DFT results

Compound & Space group & Case & expt. & Functional & Remark & Result \\
\hline
NaLi2AuO2 & No. 58 & - & - & DFT (r2SCAN) & - & electron effective mass m* 0.65 m_0 \\
SrCN2(11-20) (R-3m) with an YOF(0001) (R-3m) overlayer & - & - & - & r2SCAN+rVV10 with HSE06 band edges & - & valence band offset (YOF relative to SrCN2) -2.06 eV; conduction band offset (YOF relative to SrCN2) 0.192 eV \\
Y2ZrSi2 & P4/mbm & - & - & DFT (r2SCAN) & - & average Bader charge of Y 1.51 e; average Bader charge of Zr 0.54 e; average Bader charge of Si -1.78 e \\
TlPmGeS4 & P21/m & - & - & r2SCAN+rVV10 & - & shortest Ge–S bond length 2.18 Å; shortest Pm–S bond length 2.85 Å; shortest Tl–S bond length 3.15 Å \\
Nd3Tl5 & Cmcm & - & - & DFT (r2SCAN) & - & maximum ρλ over the transport axes 33.1 ×10⁻¹⁶ Ω m² \\
TaGa2Co & No. 22 & - & - & MACE-MPA-0 (machine-learned potential) & - & highest Γ-point phonon frequency of the simulation cell 229.5 cm⁻¹ \\
NaCl-type MgTe & - & +1% uniaxial strain along [001] & unstrained MgTe (phase not stated): band gap = 3.49 eV & hybrid DFT (HSE06) & - & computed band-gap energy 0.97 eV \\
Cu2CoSe4 & No. 12 & - & - & DFT (r2SCAN) & - & occupation n_3d per Cu atom 9.6; mean energy of the filled copper 3d states measured from the Fermi level -2.98 eV; occupation n_3d per Co atom 7.8; mean energy of the filled cobalt 3d states measured from the Fermi level -1.96 eV; occupation n_4p per Se atom 4.5; mean energy of the filled selenium 4p states measured from the Fermi level -3.91 eV \\
PtRh5Al6 & No. 65 & - & - & PET-OMat-S (machine-learned potential) & - & G_H 69.00 GPa; Young's modulus (Voigt–Reuss–Hill average) 184.4 GPa; Poisson's ratio from the Hill-averaged bulk and shear moduli 0.336; polycrystalline P-wave velocity 5.641 km s⁻¹; transverse elastic wave velocity in the polycrystal 2.802 km s⁻¹; Debye characteristic temperature from elastic data 391.1 K \\
SrCdB2O5 & No. 15 & - & - & a hybrid's calculation of manganese's light (HSE06 ΔSCF on r2SCAN+U's structure, scaled to measurement) & - & Mn²⁺ emission energy 1.92 eV \\
Sc2Pt3Si2 & Pbam & - & - & r2SCAN with spin–orbit coupling & The undoped crystal's own electrons and holes change the coefficient by 10 μV/K or more up to 10²¹ per cm³ at 300 K, up to 10²¹ at 600 K and up to 10²¹ at 900 K, and the second set's often at heavier doping and lower temperature too. Those values hang on the overlap, and on giving electrons and holes the same relaxation time. HSE06 gives these bands no gap & Seebeck coefficient S (undoped, DOS scattering, 300 K) 17 μV K⁻¹; Seebeck coefficient S (undoped, DOS scattering, 600 K) 21 μV K⁻¹; Seebeck coefficient S (undoped, DOS scattering, 900 K) 18 μV K⁻¹ \\
Y2RuGa4Si2 & No. 139 & - & - & DFT (r2SCAN) & - & V/N 18.9 Å³ per atom \\
Li2BiIrO6 & No. 146 & - & - & DFT (r2SCAN) & - & occupation n_6s per Bi atom 1.3; bismuth 6s band centre (filled states only, valence band top at zero) -9.20 eV; occupation n_6p per Bi atom 1.2; bismuth 6p band centre (filled states only, valence band top at zero) -5.20 eV; occupation n_5d per Ir atom 6.1; iridium 5d band centre (filled states only, valence band top at zero) -5.03 eV \\
InB3NP3 & No. 6 & at 6 GPa & - & DFT-PBEsol & - & V/N 12.3 Å³ per atom \\
KRbTiCl5 & No. 25 & 2 + 2 superlattice & - & DFT-PBEsol & - & DOS within ~0.4 eV of E_F 0.354 states/eV per atom; spin polarisation in the vicinity of the Fermi level 92.82 %; maximum local spin moment 0.731 μ_B \\
C15H15ClN2O3 & P-1 & - & - & r2SCAN+rVV10 & - & m_e* at 4° from a 1.7 m_0; effective electron mass at 4° to the b* axis 21 m_0 \\
LaSc5Al3 & No. 193 & - & - & DFT (r2SCAN) & - & interband ε_2 at 3 eV 14; interband ε_2 at 5 eV 6.2 \\
NaUO3Cl & P21/m & - & - & r2SCAN+rVV10 & - & E_hull 22 meV atom⁻¹; cohesive energy 5.69 eV per atom; ρ 5.36 g/cm³; formation energy E_f calculated with spin–orbit coupling (SOC) -2.878 eV per atom \\
Li2PdH2 & I4/mmm & - & - & DFT (r2SCAN) & - & compression modulus 48 GPa \\
Ca4Pd3Sb8 & P-4m2 & - & - & r2SCAN+rVV10 & - & ω_p 4.59 eV; root mean square (RMS) electron velocity on the Fermi surface 6.52 ×10⁵ m/s; product of resistivity and mean free path 17.1 ×10⁻¹⁶ Ω m²; plasma frequency along the direction where it is lowest 1.60 eV; maximum plasma energy ħω_p 5.51 eV; product of bulk resistivity and mean free path (ρ_0λ) along the optimal axis 12.2 ×10⁻¹⁶ Ω m² \\
Ti2CuAl2 & No. 160 & +1% uniaxial strain along [0001] & - & DFT (r2SCAN) & - & DOS within ~0.2 eV of E_F 0.698 states/eV per atom; E_strained − E_unstrained 1.223 meV atom⁻¹; stress along the uniaxial loading direction (positive for tension) 2.338 GPa \\
ZnRuO4 & No. 13 & - & - & DFT (r2SCAN) & - & largest local spin moment inside an integration sphere 0.80 μ_B \\
La2Hf2O7 & No. 4 & neutral O vacancy, site 2a at 0.46 0.73 0.52, O-rich & - & DFT (r2SCAN) & - & defect formation energy without geometry optimisation 6.83 eV; total moment difference (final − initial) 0.0 μ_B \\
La4Pt3Te & No. 194 & - & - & DFT (r2SCAN) & - & single-crystal elastic constant C11 105 GPa; single-crystal elastic constant C12 50.1 GPa; single-crystal elastic constant C13 54.8 GPa; single-crystal elastic constant C33 108 GPa; single-crystal elastic constant C44 33.5 GPa \\
Zn2GeO4 & No. 121 & on the lattice of Zn2SiO4 & unstrained Zn2GeO4 (hexagonal, R-3): refractive index = 1.802 (at 589 nm, along c) & DFT-PBEsol & - & frequency of the lowest Γ-point optical mode (negative values denote imaginary frequencies) 134.4 cm⁻¹; mean high-frequency relative permittivity 3.740; isotropically averaged refractive index n(λ → ∞) 1.934; linear birefringence (e-ray index minus o-ray index) 0.005 \\
Sr5NpN5 & No. 5 & - & - & DFT (r2SCAN) & - & largest local spin moment inside an integration sphere 1.21 μ_B \\
TiNbMnFe & No. 216 & - & - & DFT (r2SCAN) & metallic, and in good metals electrons carry most of the heat & ratio of bulk modulus to shear modulus 2.03; longitudinal sound velocity v_L 6.83 km s⁻¹; transverse wave speed c_T 3.72 km s⁻¹; average acoustic velocity 4.15 km s⁻¹; T_D 519 K; amorphous limit of the lattice thermal conductivity 1.4 W/m-K \\
chrysoberyl (BeAl2O4) & - & - & band gap = 9.0 eV (single crystal, 300 K, estimate from VUV reflection and luminescence excitation spectra) & DFT (r2SCAN) & - & computed band-gap energy 7.35 eV \\
EuZnCl4 & No. 88 & - & - & r2SCAN+rVV10 & - & E_hull 9 meV atom⁻¹; cohesive energy 3.69 eV per atom; ρ 4.07 g/cm³ \\
PbAt2 & - & sheet & - & rev-vdW-DF2 & - & computed minimum direct energy gap 2.358 eV \\
Rb2AmCl6 & No. 87 & - & - & r2SCAN+rVV10 & - & m_e*[001] 8.2 m_0 \\
TaCo1.5Ir1.5 & No. 221 & random alloy & - & DFT (r2SCAN) & - & ΔH_f -0.40 eV per atom \\